DFT results

- rhombohedral RbYbO2 [R-3m]: r²SCAN energy above hull 0.0 meV/atom, cohesive energy 4.82 eV/atom, density 7.35 g/cm³, formation energy with spin-orbit coupling -2.739 eV/atom; vs experiment: density = 7.4 g/cm³
- hexagonal Cs3Al2F9 [P63/mmc]: r²SCAN electron Frohlich coupling 5.04, electron polaron binding 162 meV, electron polaron mass 1.9 m_e, mean longitudinal polar phonon 30 meV
- tetragonal YAgTe2O8 [I-4], vanadium-on-Te substitution (site 1 of 2), 1 of 8 replaced: PBEsol net spin moment of the cell 1 μB, largest spin moment on one atom 0.147 μB
- orthorhombic CrWB8 [Pmn21]: rSCAN density of states within about 0.4 eV of the Fermi level 0.113 states/eV per atom
- orthorhombic Ba2SmInSe5 [Cmc21]: HSE06 (remark: 4f levels left out) calculated band gap 2.0 eV
- trigonal PbSb2O6(10-11) with a hexagonal CdS(10-10) overlayer: r²SCAN+rVV10 work of separation 0.607 J/m², shortest distance across 2.19 Å, interface dipole 0.112 eV
- amorphous Hf58La21Si21 oxide: r²SCAN+rVV10 (remark: a learned potential made the glass) harmonic heat capacity (500 K) 0.374 J/(g K), harmonic heat capacity (600 K) 0.388 J/(g K)
- Hf16.67O66.67Si16.67 glass, holes trapped by the film itself, average over sites: HSE06 (remark: this method failed its lab check; a learned potential made the glass) transition level above valence band (+2/+1) 0.95 eV, transition level below conduction band (+2/+1) 4.99 eV, transition level above valence band (+1/0) 0.82 eV, transition level below conduction band (+1/0) 5.11 eV, transition level above valence band (+2/0) 0.89 eV, transition level below conduction band (+2/0) 5.05 eV
- hexagonal BaAu2 [P6/mmm]: r²SCAN (remark: metallic, and in good metals electrons carry most of the heat) electronic thermal conductivity by Wiedemann Franz at 300 K 39 W/(m K), bulk over shear modulus 2.81, longitudinal sound speed 2.70 km/s, transverse sound speed 1.33 km/s, mean sound speed 1.49 km/s, Debye temperature 145 K, minimum lattice thermal conductivity 0.32 W/(m K)
- tetragonal Ba2Au4Sn3Sb [P-4m2]: r²SCAN interband ε2 (0.5 eV) 78, interband ε2 (0.75 eV) 45, interband ε2 (1 eV) 30, interband ε2 (1.25 eV) 18, interband ε2 (1.5 eV) 15, interband ε2 (2 eV) 13
- MgHg2CdTe4 [I-42m], neutral Mg vacancy, Mg-rich: r²SCAN+rVV10 defect formation energy 3.3 eV
- monoclinic Ca3Sn2Si4O14 [C2/c]: r²SCAN shifted to the HSE06 gap onset of direct absorption at 1 per μm 4.53 eV, calculated onset above band gap 0.18 eV, onset of direct absorption at 10 per μm 4.66 eV, direct absorption at 589 nm 0.00 per μm, efficiency of an ideal solar cell 0.5 μm thick by direct absorption 0.0 %
- hexagonal MnNi3Ge2 [P63/mmc]: r²SCAN unscreened plasma energy of free electrons 4.51 eV, least unscreened plasma energy over polarisations 2.83 eV, lowest plasmon 19.01 eV, plasmonic quality −ε1/ε2 at 633 nm 0.29, sunlight absorbed by an opaque piece 41 %, daylight through a 10 nm film 29 %
- PtCuZn2 [Pmmn]: r²SCAN energy of formation -0.4 eV/atom
- Zr substituting for Ti at the Ti5Si3(10-11)/Si(001) interface, sheet concentration of 1.69×10¹⁴ atoms/cm²: r²SCAN (remark: an idealized interface; this method failed its lab check) electron barrier 0.05 eV, hole barrier 0.73 eV
- rhombohedral ScZn2BiO6 [R3], neutral vacancy on the O sublattice (site 2 of 2), 40-atom supercell: vdW-DF-C09 calculated gap between filled and empty levels 0.594 eV
- trigonal Sr3Mn2HfO9 [P-3m1]: r²SCAN+U hole mass (in the ab plane) 2.1 m_e, hole mass (along c) 2.2 m_e
- monoclinic CsRb3In2Br6 [C2/m]: r²SCAN+rVV10 hole mass (along b) 6.3 m_e, hole mass (at 16° from c) 10 m_e, hole mass (at 16° from the normal to the bc plane) 14 m_e
- monoclinic Sc2Se2S [C2/m]: r²SCAN electrons per atom (filled shells, Sc 3d) 1.6, electrons per atom (filled shells, Se 4p) 4.8, band centre from the valence band top (filled shells, Se 4p) -2.38 eV, electrons per atom (filled shells, S 3p) 4.8, band centre from the valence band top (filled shells, S 3p) -2.07 eV
- triclinic Li2C2O2N8·4H2O [P-1]: r²SCAN+rVV10 electrons per atom (filled shells, C 2p) 2.1, band centre from the valence band top (filled shells, C 2p) -5.63 eV, electrons per atom (filled shells, O 2p) 4.9, band centre from the valence band top (filled shells, O 2p) -3.84 eV, electrons per atom (filled shells, N 2p) 2.9, band centre from the valence band top (filled shells, N 2p) -4.60 eV
- tetragonal La2InGe2 [P4/mbm], (100)-oriented surface, a half layer of In termination above Ge: r²SCAN surface energy 0.8 J/m2
- Heusler Co2TiSn [Fm-3m]: vdW-DF3-opt2 energy of formation -0.4 eV/atom; vs experiment: formation enthalpy = -0.398 eV/atom (powder, 298 K, high-temperature direct synthesis calorimetry)
- C6H4AgN3O3 [P21/c]: r²SCAN+rVV10 electrons per atom (filled shells, N 2p) 3.0, band centre from the valence band top (filled shells, N 2p) -5.61 eV, electrons per atom (filled shells, H 1s) 0.7, band centre from the valence band top (filled shells, H 1s) -6.35 eV
- monoclinic Cs2BaCd2O4 [C2/m]: r²SCAN hole mass (at 10° from c) 2.7 m_e, hole mass (along b) 2.7 m_e, hole mass (at 10° from the normal to the bc plane) 6.6 m_e
- rhombohedral InLaTe2 [R3m]: vdW-DF2 mean electron mass 0.81 m_e
- hexagonal Mg3Ni2IrIn3 [P-62m]: r²SCAN field gradient Vzz (Mg) -1.49 ×10²¹ V/m², field gradient's asymmetry (Mg) 0.64, quadrupole coupling size (Mg) 7.15 MHz, highest NQR line (Mg) 2.01 MHz, field gradient Vzz (Ni) 1.72 ×10²¹ V/m², field gradient's asymmetry (Ni) 0.00
- MgHf3ZrZn [I4/mmm]: r²SCAN calculated band gap 0.0 eV
- V4WMo3 [Pmmm]: r²SCAN mean Bader basin volume (V) 10.6 Å³, mean Bader basin volume (W) 19.1 Å³, mean Bader basin volume (Mo) 17.7 Å³
- RbTlO [C2/m]: r²SCAN+rVV10 distance to the next valence band 0.76 eV
- tetragonal Cu4Ag [I4/m]: r²SCAN density 9.51 g/cm³, energy above competing phases 85 meV/atom, cohesive energy 3.60 eV/atom, states at Fermi level 0.28 per eV per atom
- MgV2S4 [Fd-3m]: r²SCAN+rVV10 (remark: the magnetic order is undecided) largest atomic moment 1.82 μB, magnetisation 0.35 T, size of the spin polarisation at Fermi level 100 %, lead of parallel spins over the best other order 2 meV per magnetic atom
- tetragonal Mg5Rh4Ir [P4/mmm]: r²SCAN states at the Fermi level 0.52 per eV per atom